Calculated properties

compound	symmetry	theory	result	experimental value
MAX-phase GaTi2N	-	optB88-vdW	shear modulus of a randomly oriented polycrystal 108 GPa; aggregate Young's modulus 265 GPa; polycrystalline Poisson's ratio ν 0.225; elastic tensor component C11 297 GPa; elastic tensor component C12 80.6 GPa; elastic tensor component C13 102 GPa	-
MnB4	P21/c	rVV10	shear modulus of a randomly oriented polycrystal 238 GPa; aggregate Young's modulus 551 GPa; polycrystalline Poisson's ratio ν 0.158; elastic tensor component C11 516 GPa; elastic tensor component C12 85.9 GPa; elastic tensor component C13 95.3 GPa	-
perovskite TiYO3	-	revPBE	shear modulus of a randomly oriented polycrystal 74.0 GPa; aggregate Young's modulus 194 GPa; polycrystalline Poisson's ratio ν 0.312; elastic tensor component C11 293 GPa; elastic tensor component C12 131 GPa; elastic tensor component C13 140 GPa	-
Ce-Rh-In compound CeRhIn5	P4/mmm	AM05	shear modulus of a randomly oriented polycrystal 46.9 GPa; aggregate Young's modulus 118 GPa; polycrystalline Poisson's ratio ν 0.255; elastic tensor component C11 147 GPa; elastic tensor component C12 38.2 GPa; elastic tensor component C13 53.4 GPa	C11 = 146.7 GPa (tetragonal HoCoGa5 type, single crystal, 300 K, resonant ultrasound spectroscopy), C12 = 45.8 GPa (tetragonal HoCoGa5 type, single crystal, 300 K, resonant ultrasound spectroscopy), C13 = 54 GPa (tetragonal HoCoGa5 type, single crystal, 300 K, resonant ultrasound spectroscopy)
CoFe2O4 (cobalt ferrite)	Imma	HSEsol	shear modulus of a randomly oriented polycrystal 76.2 GPa; aggregate Young's modulus 204 GPa; polycrystalline Poisson's ratio ν 0.337	CoFe2O4 (Fd-3m): Poisson's ratio = 0.307 (polycrystal, 95% dense, ultrasonic longitudinal and transverse speeds)
cubic strontium chloride	-	r2SCAN0	shear modulus of a randomly oriented polycrystal 15.5 GPa; aggregate Young's modulus 41.1 GPa; polycrystalline Poisson's ratio ν 0.322; elastic tensor component C11 75.5 GPa; elastic tensor component C12 19.9 GPa; elastic tensor component C13 19.9 GPa	shear modulus = 14.69 GPa (fluorite, 300 K, Hill average from single-crystal constants, resonance), Poisson's ratio = 0.313 (fluorite, 300 K, Hill average of single-crystal constants, pulse ultrasonic elastic constants), C11 = 70.2 GPa, C12 = 16.4 GPa
post-perovskite calcium iridate	-	LAK	shear modulus of a randomly oriented polycrystal 78.9 GPa; aggregate Young's modulus 205 GPa; polycrystalline Poisson's ratio ν 0.298; elastic tensor component C11 390 GPa; elastic tensor component C12 97.1 GPa; elastic tensor component C13 69.9 GPa	-
CdSiP2 (cadmium silicon phosphide)	I-42d	HSE06+D3	shear modulus of a randomly oriented polycrystal 43.7 GPa; aggregate Young's modulus 113 GPa; polycrystalline Poisson's ratio ν 0.295; elastic tensor component C11 137 GPa; elastic tensor component C12 67.6 GPa; elastic tensor component C13 75.0 GPa	-